Calculated properties

- Au1 Co3 N1 in Pm-3m: r²SCAN modulus of elasticity in shear 93.4 GPa, Young's modulus (Y) 244 GPa, Poisson's coefficient ν 0.31, ρ 11.5 g cm⁻³, K 212 GPa, universal elastic anisotropy (AU) 0.07
- Cr2 K2 S6 Ti1 in C2/m: r²SCAN largest sphere-integrated spin magnetic moment 2.73 μB
- C1 Ca1 N2 in P6_3/mmc: GGA-PBEsol bulk modulus B0 75 GPa
- α-Si3N4, aluminum atom occupying a silicon lattice site (Al_Si), 6c (0.09, 0.83, 0.29): DD-RSH-CAM (remark: further charges may be stable) trap level Et − Ev (0/−1) 1.46 eV, trap depth Ec − Et (0/−1) 5.83 eV
- Ti3Sb on F-terminated diamond(110): r²SCAN with HSE06 band edges (remark: this method failed its lab check) n-type Schottky barrier 0.39 eV, p-type Schottky barrier 4.90 eV
- Al1 Ca1 Li2 Lu1 Mg1 N4 in P2_1/c, pH: 7: a Pourbaix diagram (r²SCAN, with tabulated energies of ions and oxides) thermodynamic driving force for aqueous decomposition at pH 7 and a potential of 1.23 V 3.30 eV/atom, fraction of atoms, not counting oxygen and hydrogen, that pass into solution or the gas phase at pH 7 and a potential of 1.23 V 90 %
- non-crystalline antimony-tellurium-selenium (22 at.% Sb, 59 at.% Te and 19 at.% Se): r²SCAN with HSE06's shift (remark: a learned potential made the glass) refractive index at a wavelength of 1550 nm 4.644
- C1 Si1 Ti3 in Pm-3m: SG4 (remark: without LO-TO splitting) maximum zone-center phonon frequency (no LO-TO splitting) 728 cm-1
- In1 N7 Sc6 in R-3: GGA-PBEsol mean long-wavelength refractive index 3.212
- In1 La7 in Fm-3m, +1.5% axial strain in the [110] direction: HISS theoretical bandgap energy 0.00 eV
- Ce2N2Se in P-3m1, (10-11) surface, 12.1 Å film: r²SCAN theoretical bandgap energy 1.08 eV
- Ni1 Pd2 Pt2 in R-3m: r²SCAN Ni 3d orbital occupancy per atom 8.6, Ni 3d-band center vs. EF (occupied states) -2.40 eV, Pd 4d orbital occupancy per atom 9.3, Pd 4d-band center vs. EF (occupied states) -2.51 eV, Pt 5d orbital occupancy per atom 9.0, Pt 5d-band center vs. EF (occupied states) -3.54 eV